DFT results

optB88-vdW predicts that the (100) surface of PdCrO4 [I41md] (9.5 Å film) has a magnetization M of 0.18 Bohr magnetons per atom.
GGA-PBEsol gives FHK [C2/m] a formation energy of -1.78 eV/atom.
HSE06 hybrid DFT gives InNbB2O6 [Pmn21] a high-frequency relative permittivity of 3.73, a refractive index of 1.93, a linear birefringence of 0.045, a reflectance R (hν < Eg) of 0.101 and an electronic dipole polarizability of 16.0 Å³ per formula unit.
WC predicts that Cu2S3Zr [Cc] (remark: doubtful: it includes the strain energy of another functional's geometry) has a formation energy of -0.83 eV/atom.
r2SCAN meta-GGA predicts that Au6Ca2Si3 [P-62m] has a N(EF) including spin-orbit coupling of 0.43 per eV per atom.
r2SCAN meta-GGA predicts that BCaLuO4 [Pnma] (at T = 600 K) has a 50% quantile of the κL-weighted phonon frequency distribution for a 100 nm grain size of 71 cm^-1 and a 90% quantile of the κL-weighted phonon frequency distribution for a 100 nm grain size of 412 cm^-1.
In experiments on Cu(NO3)2·6H2O (P-1), the volume is 8.55 Å³/atom (93 K, diffraction). r2SCAN+U+rVV10 gives Cu(NO3)2·6H2O [P-1] a V/N of 8.2 Å3/atom.
r2SCAN+U predicts that CoO4S [Pnma] (at T = 300 K) has a median free path of the heat carriers of 11 nm, a median vg (heat carriers) of 3.1 km/s and a median phonon lifetime (heat-carrying modes) of 4.0 ps.
r2SCAN meta-GGA gives AgAlMg2S4 [I-42m] a largest thickness-shear coupling k² of 4.5 %, a largest effective transverse piezoelectric coefficient of a clamped film of 0.30 C/m2 and a max. energy harvesting FoM of 1.5 GPa.
r2SCAN meta-GGA predicts that Co3CdN [Pm-3m] has a formation energy of 0.06 eV/atom.
r2SCAN+rVV10 gives AsCaSbSrZn [Cmc21] an electron effective mass along c of 0.44 m₀, a me* along a of 0.50 m₀ and an electron effective mass along [010] of 1.8 m₀.
r2SCAN meta-GGA predicts that AsBi6O12 [R-3] has an interband imaginary permittivity ε″ at 3 eV of 0.50 and an interband imaginary permittivity ε″ at 5 eV of 5.8.
r2SCAN+rVV10 gives In2Se5Sn2 [C2/m] a C44 of 17.3 GPa, a C55 of 14.6 GPa, a C66 of 11.0 GPa, a C15 of -3.6 GPa, a C25 of -1.3 GPa and a C35 of -4.5 GPa.
Experiment gives C2H10CeCl3O3 (P-1) a volume of 12.06 Å³/atom (150 K, diffraction). r2SCAN+rVV10 predicts that C2H10CeCl3O3 [P-1] has a V/N of 11.6 Å3/atom.
r2SCAN meta-GGA gives AlCa2Zn [Pmc21] a bulk modulus K of 35 GPa.
SevenNet-l3i5 (machine-learned potential) gives AuF6Lu [R-3] (remark: doubtful: it relaxed to a cell whose proportions differ from the given one's by over 8%) a frequency of the lowest Γ-point optical mode (negative values denote imaginary frequencies) of -108.2 cm^-1.
r2SCAN meta-GGA predicts that chalcopyrite CuInSe2 has a thermal pressure coefficient along the a axis at room temperature of 1.6 MPa/K, a thermal pressure coefficient along the b axis at room temperature of 1.6 MPa/K and a thermal pressure slope ∂Pth/∂T along c at room temperature of 1.6 MPa/K.
r2SCAN meta-GGA gives AlCuRuZn [Pmmm] a width of the hyperbolic frequency range of 0.00 eV and an average interband contribution to Im(ε) in the 800–2500 nm range of 22.
r2SCAN meta-GGA predicts that Y4PtAg3 [Pmm2] has a C11 of 91.5 GPa, a C12 of 58.5 GPa, a C13 of 58.1 GPa, a C22 of 111 GPa, a C23 of 67.0 GPa and a C33 of 118 GPa.
r2SCAN meta-GGA gives MnNiSe3Tl [P21/m] a formation energy of -0.53 eV/atom.
r2SCAN meta-GGA gives ScSi2Y [Amm2] an average interband contribution to Im(ε) in the 800–2500 nm range of 18.
r2SCAN meta-GGA gives Ga2Y [I41/amd] a volume-specific absorption cross-section σ_abs/V of a small sphere in H₂O (400–700 nm) of 13 μm²/μm³ and a volume-specific absorption cross-section σ_abs/V of a small sphere in H₂O (700–1350 nm) of 9.2 μm²/μm³.
a dielectric-dependent hybrid + SOC gives the KTaO3–CaHfO3 heterointerface (substrate: CaHfO3(001)) (remark: this method failed a lab check: barrier for electrons) a ΔEc (CaHfO3 relative to KTaO3) of 2.664 eV.
GGA-PBEsol gives In2GaN3 [P-3m1] (-1.5% uniaxial strain along [0001]) a V/N of 11.4 Å3/atom.
r2SCAN meta-GGA gives CoFeNi6 [Cmcm] (under biaxial strain of -0.5% in the (010) plane) a V/N of 10.7 Å3/atom.
r2SCAN + SOC gives hole carriers in Ag2CdGeSeTe3 [Cm] (remark: The undoped crystal's own electrons and holes change the coefficient by 10 μV/K or more up to 10¹⁸ per cm³ at 300 K, up to 10¹⁹ at 600 K and up to 10²⁰ at 900 K, and the second set's often at heavier doping and lower temperature too. Those values, of which some even have their sign reversed, hang on the gap, and on giving electrons and holes the same relaxation time. r2SCAN usually makes a gap too narrow. HSE06 gives these bands a gap of 0.50 eV) a Seebeck coefficient at room temperature and a carrier concentration of 1e+18 cm⁻³ of 315 uV/K, a Seebeck coefficient at room temperature and a carrier concentration of 1e+19 cm⁻³ of 194 uV/K, a Seebeck coefficient at room temperature and a carrier concentration of 1e+20 cm⁻³ of 102 uV/K and a Seebeck coefficient at room temperature and a carrier concentration of 1e+21 cm⁻³ of 56 uV/K.
HSE06 hybrid DFT gives a Ta substitutional on In in a-InGaZnO4 (⟨…⟩ over sites) (remark: this method failed its lab check; a learned potential made the glass; often metastable; the carrier often lies away from the defect) a (0/2+) transition level above the valence band of 2.98 eV and a (0/2+) transition level below the conduction band of -0.29 eV.
r2SCAN meta-GGA gives CoNi2Pt [P4/mmm] an average interband contribution to Im(ε) in the 800–2500 nm range of 36.
HSE06 hybrid DFT predicts that a Fe dopant on a Ga site complexed with a Li dopant on a Ga site (FeGa–LiGa) in wurtzite GaN has a (0/+) donor level above the valence band of 0.14 eV, a (0/+) donor level below the conduction band of 3.05 eV, a (-/0) acceptor level above the valence band of 0.64 eV, a (-/0) acceptor level below the conduction band of 2.55 eV, a (2-/-) double acceptor level above the valence band of 1.34 eV and a (2-/-) double acceptor level below the conduction band of 1.86 eV.
DSH gives CdHg2Mg3Te6 [C2/m] a theoretical minimum direct band gap of 2.010 eV.
r2SCAN+rVV10 with HSE06 band edges gives hexagonal Ti5Si3(0001)/rhombohedral YOF(0001) (remark: this method failed a lab check: a barrier's change between two metals on one substrate) an n-SBH of 1.42 eV and a p-SBH of 5.24 eV.
PET-OMat-S (machine-learned potential) gives NaAgLiSb [P63mc] (+1% biaxial strain in the (0001) plane, other dimensions held) a frequency of the lowest Γ-point optical mode (negative values denote imaginary frequencies) of 23.64 cm^-1.